Laboratory data

## C10H9N2 (P-1, 42 atoms per cell, 110 K, diffraction)
Measured results
unit-cell volume: 405.6 Å³

## BaZnCl4 (Pbcn, 24 atoms per cell, diffraction)
Measured results
unit-cell volume: 680.8 Å³

## MgFe2O4 (spinel, Fd-3m, Z = 8, ambient conditions)
Measured results
unit-cell volume: 590.8 Å³

## CuBi2O4 (tetragonal kusachiite, P4/ncc, Z = 4)
Measured results
unit-cell volume: 419.2 Å³

## Na2Mg2NiH6 (Pnma, Z = 4, 293 K, diffraction)
Measured results
unit-cell volume: 523 Å³

## EuPrCuS3 (Pnma, 24 atoms per cell, powder X-ray diffraction)
Measured results
unit-cell volume: 516.4 Å³

## CsPrCdSe3 (Cmcm, 24 atoms per cell, 153 K, diffraction)
Measured results
unit-cell volume: 778.3 Å³

## ZnF2 (rutile, P42/mnm, Z = 2)
Measured results
unit-cell volume: 69.32 Å³

## FeTiO3 (ilmenite, R-3, hexagonal axes, 30 atoms per cell)
Measured results
unit-cell volume: 316 Å³

## Rb5LiSi2NiO8 (C2/c, 68 atoms per cell, diffraction)
Measured results
unit-cell volume: 1191 Å³

## ThNi2Ge2 (I4/mmm, 10 atoms per cell, X-ray powder diffraction)
Measured results
unit-cell volume: 167.5 Å³

## BaZrO3 (cubic perovskite, Pm-3m, 5 atoms per cell, powder, 300 K, X-ray diffraction)
Measured results
unit-cell volume: 73.67 Å³

## Tl2Hg2PdCl8 (C2/m, 26 atoms per cell, diffraction)
Measured results
unit-cell volume: 703.2 Å³

## C7H2Ag2O6 (C2/c, 68 atoms per cell, 296 K, diffraction)
Measured results
unit-cell volume: 759.2 Å³

## Na (bcc (A2), Im-3m, 2 atoms per cell, 293 K)
Measured results
unit-cell volume: 78.18 Å³

## LiF (Fm-3m, 8 atoms per cell, 298 K, x-ray diffraction)
Measured results
unit-cell volume: 65.45 Å³

## LiPF6 (R-3, hexagonal axes, 24 atoms per cell, single crystal, single-crystal XRD)
Measured results
unit-cell volume: 266.7 Å³

## Zr (P6/mmm, 3 atoms per cell, synchrotron X-ray diffraction)
Measured results
unit-cell volume: 68.9 Å³

## CoO (NaCl type, Fm-3m, 8 atoms per cell, defective or distorted structure)
Measured results
unit-cell volume: 77.67 Å³

## IrTe (NiAs type, P63/mmc, Z = 2)
Measured results
unit-cell volume: 72.04 Å³

## BaTiO3 (cubic perovskite, Pm-3m, Z = 1, just above 120 C)
Measured results
unit-cell volume: 64.48 Å³

## C2H3O2N5 (Iba2, 96 atoms per cell, 293 K, diffraction)
Measured results
unit-cell volume: 968.9 Å³

## Mg3Cd (DO19, P63/mmc, 8 atoms per cell)
Measured results
unit-cell volume: 173.5 Å³

## NaNbO3 (R-3, hexagonal axes, Z = 6, powder, Powder X-ray Rietveld refinement)
Measured results
unit-cell volume: 384.8 Å³